DFT results

crystal & space group & case & functional & remark & result & experimental value \\
\hline
BeAsBr & Cmcm & - & HSE06 hybrid DFT & - & calculated E$_{g}$^dir 2.14 eV; bandgap calculated with spin–orbit coupling (SOC) 2.12 eV & - \\
CaSc2HfS6 & R3 & - & r2SCAN meta-GGA & - & α$_{h}$ 1.39; h⁺ polaron binding energy 62 meV; average longitudinal optical (LO) phonon energy 44 meV & - \\
AlCo$_{2}$Mn & Fm$\bar{3}$m & +2.4% biaxial strain in the (111) plane & DFT-LDA & - & magnetic moment per atom 1.0 Bohr magnetons per atom & unstrained AlCo2Mn (Fm-3m): saturation moment per atom 1.018 μB \\
WCe$_{3}$N$_{6}$ & Cmc2$_{1}$ & - & r²SCAN shifted to the HSE06 gap & - & refractive index at 589 nm for light polarized along a 3.37; b-axis refractive index at 589 nm 3.32; RI at 589 nm (along c) 3.41 & - \\
Heusler AlTaCo$_{2}$ & - & V$_{\mathrm{Ta}}$ (q = 0), Ta-rich & r2SCAN meta-GGA & ends as Co on Ta's site beside a vacancy of Co & E$_{form}$ 3.6 eV & - \\
AuCo$_{4}$Ti$_{5}$ & P4/mmm & - & r2SCAN meta-GGA & - & Drude plasma frequency 3.59 eV; root-mean-square Fermi velocity 3.28 ×10⁵ m/s; figure of merit ρ$_{0λ}$ 13.7 ×10⁻¹⁶ Ω m²; plasma frequency along the direction where it is lowest 2.82 eV; maximum plasma frequency 3.92 eV; electrical resistivity times electron mean free path (ρ·λ) for transport along the best axis 11.2 ×10⁻¹⁶ Ω m² & - \\
Cd4HgTe5 & I-4m2 & - & r2SCAN meta-GGA & - & electron band mass 0.07 m0 & - \\
HgCdS2 & P3m1 & - & r²SCAN+rVV10 shifted to the HSE06 gap & - & index of refraction at 589 nm for light polarized perpendicular to the c-axis 2.63; RI at 589 nm (along c) 2.65 & - \\
CaNiP2O7 & #2 & - & r²SCAN+U & - & mean Bader atomic volume of calcium 12.1 Å3; mean Bader atomic volume of nickel 9.1 Å3; mean Bader atomic volume of phosphorus 2.8 Å3; mean Bader atomic volume of oxygen 13.9 Å3 & - \\
Ti(CO3)2 & P21/c & - & r2SCAN meta-GGA & - & mean Bader atomic volume of titanium 6.8 Å3; mean Bader atomic volume of carbon 3.0 Å3; mean Bader atomic volume of oxygen 15.1 Å3 & - \\
ZnCu$_{2}$SiSe$_{2}$S$_{2}$ & C2 & at 300 K & r2SCAN meta-GGA & - & median heat-carrier MFP 180 nm; median group velocity of heat-carrying phonons 2.8 km s⁻¹; median τ of heat-carrying phonons 55 ps & - \\
Nd3NiGa10 & #47 & - & r²SCAN, harmonic & - & ω$_{max}$ (r2SCAN) 272 1/cm; minimum r2SCAN phonon frequency at cell-doubling zone-boundary points (negative if imaginary) 30 1/cm; high-to-low edge ratio of the lowest-lying vibrational band gap at the r2SCAN level (1 if no gap opens) 1; RMS displacement of Ni along one axis at 0 K (r2SCAN) 0.0428 Å; average vibrational frequency of Ni (r2SCAN) 182 1/cm; nickel mean force constant ⟨F⟩ calculated with r2SCAN 125 N/m & - \\
MgSnAsP & I212121 & Mg vacancy & DD-RSH-CAM & - & (+/2+) CTL above the VBM 0.58 eV; (+/2+) CTL below the CBM 1.28 eV; (0/+) CTL above the VBM 0.79 eV; donor ionization energy (0/+) 1.07 eV; (2−/0) CTL above the VBM 0.94 eV; (2−/0) CTL below the CBM 0.92 eV & - \\
Bi$_{9}$Ba$_{11}$O$_{30}$ & P$\bar{1}$ & - & r2SCAN meta-GGA & - & mean Bader atomic volume of barium 23.9 Å3; mean Bader atomic volume of bismuth 14.2 Å3; mean Bader atomic volume of oxygen 14.9 Å3 & - \\
OsCoTaMg & F$\bar{4}$3m & (111) surface plane & r2SCAN meta-GGA & - & E$_{surf}$ 2.5 J m-2 & - \\
MgCu3Al9 & C2/m & - & r2SCAN meta-GGA & - & optical reflectivity R at 450 nm 82 %; optical reflectivity R at 550 nm 81 %; optical reflectivity R at 633 nm 80 %; optical reflectivity R at 650 nm 80 % & - \\